At the PBEsol, harmonic level, LiTbMgHg₄ (space group No. 119) shows an edge ratio ν_high/ν_low of the lowest-frequency vibrational band gap calculated with PBEsol (1 if no gap opens) of 1.4, a phonon zero-point energy (ZPE) with the PBEsol functional of 22.8 meV per atom and a PBEsol vibrational entropy S_vib at 298 K of 314.3 J/(mol K). Experimentally, Cr2O3 (R-3c) has a standard entropy of 81 J/(mol K) (trigonal) and a heat capacity of 118.7 J/(mol K) (corundum, 298 K). At the harmonic phonons (r²SCAN+U, with PBEsol+U's Born charges) level, eskolaite (Cr₂O₃) shows a ratio of upper to lower edge of the lowest phonon band gap (r2SCAN+U, 1 if no gap) of 1.09, an E_ZPE (r²SCAN+U) of 79.4 meV per atom, a r2SCAN+U vibrational entropy S_vib at 298 K of 66.5 J/(mol K) and a harmonic isochoric heat capacity at 298 K from r2SCAN with a Hubbard U correction of 87.5 J/(mol K). According to PBEsol, quasi-harmonic to first order, at constant pressure, MoBeB (space group No. 109) has a PBEsol specific heat at constant pressure at room temperature of 50.7 J/(mol K). Measurements on LaRu2P2 (I4/mmm) find a Sommerfeld coefficient of 11.5 mJ/(mol K²) (by heat capacity, on single crystals). At the PBEsol with the coupling to phonons level, LaRu2P2 (space group I4/mmm) shows a Sommerfeld coefficient of 9.26 mJ/(mol K²). In experiments on Nd2Zr2O7 (Fd-3m), the heat capacity is 223.39 J/(mol K) (298 K). At the r²SCAN, harmonic, at constant volume level, pyrochlore Nd₂Zr₂O₇ (element: Nd) shows a harmonic heat capacity C_V at 298 K (r2SCAN) of 220 J/(mol K). According to PET-OMAD-S (machine-learned potential), ZnHgTe2 (space group P-4m2) has an α_V/3 (300 K) of 6.491 10⁻⁶/K, an average Grüneisen parameter at room temperature of 0.671, a constant-pressure heat capacity at room temperature of 97.56 J/(mol K) and an entropy at 298.15 K of 191.44 J/(mol K). At the a learned potential, quasi-harmonic to first order, at constant pressure, on a structure that the potential relaxed and DFT didn't level, Zr3Ni3Sb4 (space group I-43d) shows a MLIP-predicted specific heat at constant pressure at room temperature of 240 J/(mol K). According to PBEsol, quasi-harmonic to first order, at constant pressure, with the electrons' part, if any, Li4NF (space group I41/a) has a PBEsol specific heat at constant pressure at room temperature of 115.2 J/(mol K).